Computed values

* B2 RuAl (Pm-3m): PW91 V/N 14 Å3/atom [experiment: volume = 13.39 Å³/atom (diffraction)]
* cesium tetraiodogallate (CsGaI4) (No. 82): GGA-PBEsol V/N 44 Å3/atom
* Hf2Te (No. 129): r2SCAN meta-GGA V/N 25 Å3/atom
* tetragonal calcium metasilicate perovskite (No. 140): r2SCAN meta-GGA V/N 9 Å3/atom [experiment: CaSiO3 (P-1): volume = 12.18 Å³/atom (diffraction)]
* CdZn2S3 (No. 119): Stillinger-Weber (force field) V/N 21 Å3/atom
* MnFeCoAs (No. 63): r2SCAN meta-GGA V/N 14 Å3/atom
* SnGe (No. 216): PET-OMAD-S (machine-learned potential) V/N 29 Å3/atom
* Li2GeN2 (No. 139): PET-MAD-S 1.6 (machine-learned potential) V/N 15 Å3/atom
* Sr3Mo2O5N2 (I4/mmm): r2SCAN meta-GGA V/N 14 Å3/atom
* In2IBr (No. 12): r2SCAN meta-GGA V/N 35 Å3/atom
* Cu2TeS3 (No. 9): r2SCAN meta-GGA V/N 20 Å3/atom
* MgAg2Al (No. 225): LAK V/N 18 Å3/atom
* iron oxyfluoride (FeOF) (No. 61): r²SCAN+U V/N 12 Å3/atom
* CrTiF5 (No. 15): r²SCAN+U+rVV10 V/N 13 Å3/atom
* Tl3AsS3 (No. 160): r²SCAN+rVV10 V/N 26 Å3/atom [experiment: volume = 26.41 Å³/atom (diffraction)]
* wurtzite-stannite Cu2CdSiS4: r²SCAN+rVV10 V/N 19 Å3/atom [experiment: volume = 19.24 Å³/atom (diffraction)]
* GaAl2AsP2 (P3m1): GGA-PBE V/N 22 Å3/atom
* ThZrF8 (No. 81): r2SCAN meta-GGA V/N 12 Å3/atom
* L12 scandium trialuminide (No. 221), at 5 GPa: LAK V/N 16 Å3/atom
* LaZnSn (No. 186): r2SCAN meta-GGA V/N 26 Å3/atom
* Ca3Ge4B12 (No. 10): GGA-PBE V/N 14 Å3/atom
* GaAlN2 (No. 123), at 20 GPa: PET-OMat-S (machine-learned potential) V/N 8 Å3/atom
* Mg2RuH4 (No. 63): r²SCAN+rVV10 V/N 10 Å3/atom [experiment: volume = 10.00 Å³/atom (diffraction)]
* TaMoN2 (No. 194): GGA-PBEsol V/N 10 Å3/atom